Compound & Space group & System & measured & Functional & Remark & Result \\
\hline
BiCdO₂Cl & P2₁/m & - & - & DFT (LDA) & - & formation energy per atom -1.42 eV atom⁻¹ \\
ZnGa₂Te₃S & P1 & - & - & r2SCAN with spin–orbit coupling & - & Seebeck coefficient along the most conductive principal axis at 900 K without doping -278 uV/K; thermoelectric power of the undoped crystal along its second-best conducting axis at 900 K -325 uV/K; intrinsic thermopower along the third most conductive direction at 900 K -538 uV/K \\
ordered LiMg₀.₅Zn₀.₅As & P-4m2 & - & - & DFT-PBEsol & doubtful & mean electronic dielectric constant ε_∞ 11.26; static refractive index n(0) averaged over directions 3.356 \\
TmTcF7 & P21 & - & - & DFT (r2SCAN) & 4f levels left out & calculated E_gap 2.64 eV \\
Y₂Ag₃BiSe₆ & C2/m & - & - & DFT (r2SCAN) & - & energy above hull (E_hull) 30 meV per atom; E_coh per atom 3.89 eV atom⁻¹; theoretical density 6.71 g/cm³; heat of formation with spin-orbit effects included -1.008 eV atom⁻¹ \\
RbAsSe2 & C2/c & - & - & r2SCAN+rVV10 shifted to the HSE06 gap & - & principal index of refraction at λ = 589 nm with vibration direction 31° from c 2.53; refractive index at 589 nm in a direction 43° from the a axis 2.62; n (E ∥ b, λ = 589 nm) 2.71 \\
HfPd₆Au₂ & P4₂/mnm & - & - & DFT (r2SCAN) & - & real part of the relative permittivity at 633 nm -2.5; imaginary permittivity ε″ at 633 nm 22 \\
B2 IrAl & Pm-3m & - & formation enthalpy = -185.5 kJ/mol (powder, direct synthesis calorimetry) & r2SCAN, corrected for spin-orbit coupling & - & formation energy per atom -1.01 eV atom⁻¹ \\
W(PO4)2 & P-3m1 & - & - & r2SCAN+rVV10 & - & energy above hull (E_hull) 49 meV per atom; E_coh per atom 5.72 eV atom⁻¹; theoretical density 4.80 g/cm³; heat of formation with spin-orbit effects included -2.239 eV atom⁻¹ \\
cubic gallium phosphide (110) covered by cubic Ca₃SnO(110) & - & - & - & r2SCAN+rVV10 & - & interface separation energy 1.10 J m-2; d_min (film–substrate) 2.71 Å; interface dipole Δ -2.18 eV \\
KLiSe & P4/nmm & - & - & hybrid DFT (HSE06) & - & calculated smallest direct gap 3.56 eV; calculated band gap including spin-orbit coupling 3.41 eV \\
TiNiCu₂ & I4/mmm & - & - & DFT (r2SCAN) & - & √⟨v_F²⟩ 3.39 10⁵ m/s; ω_p (E ∥ a) 4.59 eV; b-axis plasma energy ħω_p 4.59 eV; c-axis plasma frequency 2.23 eV \\
Rb₂Pt & Fm-3m & - & - & G0W0 from r2SCAN (with r2SCAN's spin-orbit coupling added) & - & calculated direct bandgap E_g,dir (G0W0 with SOC) 2.51 eV; calculated difference between the direct and fundamental band gaps (G0W0+SOC) 0.07 eV \\
MgCN₂ & Pnma & at 1.5 GPa & - & DFT-PBEsol & - & lowest zone-center optical phonon frequency (negative if imaginary) 108.9 cm^-1; lattice thermal conductivity (κ_xx + κ_yy + κ_zz)/3 at 300 K 14.79 W/mK; lattice thermal conductivity (κ_xx + κ_yy + κ_zz)/3 at 300 K with one isotope per element 15.23 W/mK \\
MgFeNi₂C & P4/mmm & - & - & OFR2 & doubtful & average volume per atom 11.0 Å3/atom \\
C16H18N4O4 & P-1 & - & - & r2SCAN+rVV10 & - & formation energy per atom -0.22 eV atom⁻¹ \\